formula	space group	case	method	remark	result	observed
Ga2GeSe	I-42d	electrons	HSE06 with spin–orbit coupling	-	maximum power factor divided by relaxation time at 300 K 9.9 ×10¹⁰ W/(m K² s); maximum power factor divided by relaxation time at 600 K 32 ×10¹⁰ W/(m K² s); maximum power factor divided by relaxation time at 900 K 62 ×10¹⁰ W/(m K² s)	-
monoclinic C22H16O2	Pc, No. 7	-	r2SCAN+rVV10	-	density of states effective mass for electrons 5.7 m0; effective conduction band density of states (300 K) 3.4e+20 per cm³; energy separation to the next conduction band 0.02 eV; hole mass 2.2 m0; hole density-of-states effective mass 2.4 m0; N_v at 300 K 9.5e+19 per cm³	-
monoclinic Pu2C3N6	C2/m, No. 12	-	r2SCAN	-	specific heat at constant volume at 298 K 0.303 J g⁻¹ K⁻¹	-
orthorhombic CuLa3O2S3	Pnma, No. 62	point defect F_O, site 4c at 0.43 0.25 0.49	r2SCAN with HSE06 band edges	further charges may be stable	donor level (0/+1) above E_v 1.79 eV; donor level (0/+1) below E_c 0.03 eV	-
tetragonal yttrium rhodium tin phosphide YRh5SnP2	P4/mmm, No. 123	-	r2SCAN	-	Y 4d contribution to N(E_F) in states per eV per Y atom 0.12; Rh 4d contribution to N(E_F) in states per eV per Rh atom 0.40; Sn 5s contribution to N(E_F) in states per eV per Sn atom 0.007; Sn 5p contribution to N(E_F) in states per eV per Sn atom 0.10; P 3p contribution to N(E_F) in states per eV per P atom 0.093	-
Na4Ag2AsP	Amm2	at 300 K	r2SCAN	-	lattice component of thermal conductivity (κ_l) 1.4 W/m·K; monoisotopic lattice thermal conductivity 1.4 W/m·K; κ_ph with boundary scattering for 100 nm grains 1.1 W/m·K; phononic thermal diffusivity 0.76 mm²/s; volumetric specific heat at constant volume 1.80 MJ/(m³ K); C_v-weighted anharmonic phonon linewidth as % of frequency 4.6	-
monoclinic lithium copper nickel oxide Li4CuNi3O8	C2/m, No. 12	-	r2SCAN+U	-	ΔE_hull 29 meV/atom; crystallographic density D_x 4.81 g/cm³	-
amorphous Mg0.7Y0.3O1.15 on Si	-	-	r2SCAN with hybrid band edges	a learned potential made the glass; this method failed its lab check	conduction band offset (barrier for electrons) 1.595 eV; valence band offset (barrier for holes) 2.962 eV	-
rock-salt YS	-	-	BLYP	-	volume per atom 22.2 Å³ per atom	volume 20.65 Å³/atom (diffraction)
Li5ReO6	C2/m	Mg on Li's site, site 4g at 0 0.32 0, in the growth that favours it most	r2SCAN with HSE06 band edges	further charges may be stable; Its formation energy is below zero at every Fermi level, so either the crystal takes up this defect in bulk, or a competing phase that would limit it isn't listed	formation energy with the Fermi level at midgap -1.34 eV	-
LaSc2Ag	P4mm	-	r2SCAN	-	d ln M/d ln V -0.15; K 52.6 GPa	-
tetragonal intermetallic YHfCo2	P4/mmm, No. 123	-	r2SCAN	-	interband part of Im ε(ω) at a photon energy of 0.5 eV 32; interband part of Im ε(ω) at a photon energy of 0.75 eV 10; interband part of Im ε(ω) at a photon energy of 1 eV 6.5; interband part of Im ε(ω) at a photon energy of 1.25 eV 7.3; interband part of Im ε(ω) at a photon energy of 1.5 eV 12; interband part of Im ε(ω) at a photon energy of 2 eV 17	-
In4As3P	Pmm2	-	HSE06 with spin–orbit coupling	-	S_a (undoped, 600 K) -366 μV/K; S_a (undoped, 900 K) -232 μV/K; intrinsic Seebeck coefficient along the c axis at 600 K -394 μV/K; intrinsic Seebeck coefficient along the c axis at 900 K -251 μV/K	-
orthorhombic Ti6CO2	Pnnm, No. 58	-	r2SCAN	-	Ti 3d orbital occupancy per atom 2.8; centre of gravity of the occupied Ti 3d states with respect to the Fermi energy -1.75 eV; C 2p orbital occupancy per atom 3.4; centre of gravity of the occupied C 2p states with respect to the Fermi energy -3.75 eV; O 2p orbital occupancy per atom 4.9; centre of gravity of the occupied O 2p states with respect to the Fermi energy -7.32 eV	-
monoclinic Cs2GeSe3(20-1)	C2/m, No. 12	Cs termination above Se	r2SCAN+rVV10	-	average surface stress (f_xx + f_yy)/2 (positive in tension) 0.3 N/m	-
PdPt9Sb2	P4/mmm	-	r2SCAN	-	EFG V_zz (Pd) -4.69 ×10²¹ V/m²; Pd-site field-gradient asymmetry parameter 0.00; magnitude of e²qQ/h at the Pd site 74.9 MHz; highest Pd NQR frequency 22.5 MHz; EFG V_zz (Sb) -1.49 ×10²¹ V/m²; Sb-site field-gradient asymmetry parameter 0.00	-
CaSi on InAlAs2(001)	-	-	r2SCAN	-	specific interfacial energy -0.37 J/m^2	-
triclinic Ti2VO7P	P1, No. 1	-	r2SCAN+U and HSE06	-	frequency of the most intense IR-active phonon 627 cm^-1; integrated intensity of the strongest infrared absorption band 1523 km/mol; sum of IR intensities 12105 km/mol; highest polar LO phonon frequency 1178 cm^-1	-
trigonal Zn3Se2Te	P3m1, No. 156	-	Stillinger-Weber (force field)	without LO-TO splitting	highest Γ-point phonon frequency 323 cm^-1	-
Ti4Ga2AlGe5	I-4m2	interstitial F	PBEsol	-	F binding energy (one added atom) 1.51 eV; volume change on inserting one F atom 13.8 Å3; total magnetic moment of the cell with one extra F atom relative to the pristine cell 0.00 Bohr magnetons	-
triclinic Cu2AsO4	P-1, No. 2	-	r2SCAN+U	-	formation enthalpy -1.07 eV per atom	-
orthorhombic calcium bismuth manganese oxide CaBiMn2O6	Pmn2_1, No. 31	-	r2SCAN+U	-	Mn-site μ_spin magnitude (incl. SOC) 3.15 Bohr magnetons; net spin moment with SOC 6.99 μB per formula unit	-
Ga5AlSb5As	P3m1	-	PBEsol	-	volume per atom 27.5 Å³ per atom	-
C12H30I4N2	C2/m	at 3 GPa	HISS+SOC	-	calculated minimum vertical band gap 3.090 eV	-